Simulation summary

compound, space group, case, functional, total (electronic + ionic) dielectric constant, lab value
gadolinium chromite, Pnma, -, r2SCAN+U and HSE06, 17.0, "static permittivity 27.1 (polycrystal, impedance spectroscopy)"
CaMn2Sb2, P-3m1, -, r2SCAN+rVV10 and HSE06, 13.8, -
radium magnesium bismuth hydride (RaMgBiH), P3m1, -, PBEsol, 16.5, -
strontium titanium iridium oxide (Sr4Ti3IrO12), P4/m, -, r2SCAN+U and HSE06, 79.6, -
monoclinic gallium(III) sulfide, Cc, pressurized to 8 GPa, PBEsol, 11.2, "Ga2S3 (γ, F-43m) at ambient pressure: static permittivity 7.5 (298 K, infrared reflectivity)"
calcium indium fluoride (CaInF3), R3m, -, r2SCAN, 10.7, -
Cu2C5NH4SBr, Pc, -, r2SCAN, 5.3, -
lanthanum copper tin sulfide (La3CuSnS7), P63, -, r2SCAN, 16.3, -
strontium copper oxychloride, I4/mmm, -, B3LYP, 10.6, static permittivity 8.3 (quoted experimental value)
sodium silver niobium oxide (Na2AgNbO4), I-42m, -, r2SCAN+D3(BJ), 5.9, -
TlO3Cl, R3m, -, LDA, 14.7, -
thorium(IV) nitride, R-3m, -, r2SCAN, 51.2, -
Ba2CuO2I, P21/m, -, r2SCAN and r2SCAN+rVV10, 8.1, -
C16H12CoN8, P-1, -, r2SCAN+rVV10 and HSE06, 3.9, -
potassium yttrium oxide (KYO2), R-3m, -, r2SCAN, 13.1, -
barium zinc pyrophosphate, P-1, -, RPBE, 11.2, -
YInS3, P21/m, -, r2SCAN and r2SCAN+rVV10, 14.9, -
ordered Rb0.25K0.5Na0.25Br, P2/m, +3% biaxial strain parallel to (001), r2SCAN+D3(BJ)-ATM, 7.0, -
strontium magnesium pyrophosphate, P21/c, -, r2SCAN, 7.0, -
ordered NaBa0.5Sr0.5As, P-4m2, -, r2SCAN+D3(BJ), 9.7, -
barium manganese fluoride (BaMn2F6), P-31m, -, r2SCAN+U and HSE06, 8.7, -
BaYAgS3, Cmcm, -, r2SCAN, 15.9, -
Ca[B(OH)4]2, P-1, -, r2SCAN and r2SCAN+rVV10, 6.4, -
Ga2Al2B3N7, Imm2, -, PBEsol, 10.4, -
GaNbO4, I-4, "+2% uniaxial strain along [110], other dimensions held", PBEsol, 4.4, -
Na2HgBr2Cl2, Cmmm, -, PBEsol, 7.5, -
Ba3Nb2O2(PO4)4, P-1, -, r2SCAN, 10.5, -
IrP3O9, P-1, -, r2SCAN, 4.5, -
NaYRuH6, F-43m, -, PBEsol, 12.2, -
KH2SI, Pmma, -, r2SCAN, 4.4, -
silver manganese vanadium oxide (Ag2Mn3V3O12), C2/c, -, r2SCAN+U and HSE06, 12.6, -
calcium magnesium bismuth antimonide (Ca2MgBiSb), Cmc21, -, r2SCAN and r2SCAN+rVV10, 19.5, -